formula	unit cell volume (measured)
H4C3NO (Pna21, 72 atoms per cell, diffraction)	680.5 Å³, or 9.45 Å³ per atom
Li3Sb (P63/mmc, Z = 2)	158.6 Å³, or 19.82 Å³ per atom
Li2AgSn2 (I41/amd, 20 atoms per cell, single crystal, single-crystal X-ray diffraction)	420.3 Å³, or 21.01 Å³ per atom
Nb2PS10 (P21212, 52 atoms per cell, 293 K, diffraction)	1283 Å³, or 24.67 Å³ per atom
HoPO4 (I41/amd, Z = 4, powder X-ray diffraction)	286.6 Å³, or 11.94 Å³ per atom
SrSbAu (P63/mmc, 6 atoms per cell, diffraction)	164.4 Å³, or 27.40 Å³ per atom
Li2CoW2O8 (P-1, 13 atoms per cell, diffraction)	136.3 Å³, or 10.49 Å³ per atom
C10H7F2O2 (P-1, 42 atoms per cell, 203 K, diffraction)	443.5 Å³, or 10.56 Å³ per atom
C8H10FeO4 (P-1, Z = 2, 298 K, diffraction)	432.1 Å³, or 9.39 Å³ per atom
Mn3ZnH6O10 (R-3, hexagonal axes, Z = 6, diffraction)	1022 Å³, or 8.52 Å³ per atom
NiPbF6 (R-3, hexagonal axes, 24 atoms per cell, diffraction)	329.1 Å³, or 13.71 Å³ per atom
BaTiO3 (cubic perovskite, Pm-3m, Z = 1, above 120 C)	64.24 Å³, or 12.85 Å³ per atom
Bi2Te2Se (tetradymite-type, ordered Te/Se layers, R-3m, hexagonal axes, Z = 3, 300 K, hexagonal setting, powder XRD)	482.7 Å³, or 32.18 Å³ per atom
C11H4F4 (P-1, 38 atoms per cell, 120 K, diffraction)	410.2 Å³, or 10.79 Å³ per atom
CdTe (zinc blende, F-43m, Z = 4)	271.8 Å³, or 33.98 Å³ per atom
GdRh3B2 (CeCo3B2 type, P6/mmm, 6 atoms per cell)	78.78 Å³, or 13.13 Å³ per atom
ZrTe3O8 (Ia-3, Z = 8, 293 K, diffraction)	1446 Å³, or 15.06 Å³ per atom
Ni2As2O7 (P1, Z = 3, 295 K, diffraction)	377.6 Å³, or 11.44 Å³ per atom
Ba2YGaTe5 (Cmc21, 36 atoms per cell, 153 K, diffraction)	1250 Å³, or 34.73 Å³ per atom
C7H9NO2S (P1, 40 atoms per cell, 295 K, diffraction)	405.7 Å³, or 10.14 Å³ per atom
CaZn2Si2 (I4/mmm, Z = 2, single crystal, single-crystal X-ray diffraction)	184.2 Å³, or 18.42 Å³ per atom
Fe (Fm-3m, 4 atoms per cell, diffraction)	47.54 Å³, or 11.89 Å³ per atom
CuNCS (β, 3R, R3m, hexagonal axes, Z = 3, single crystal, X-ray diffraction)	211.9 Å³, or 17.66 Å³ per atom
SmSeClO3 (Pnma, 24 atoms per cell)	462.8 Å³, or 19.29 Å³ per atom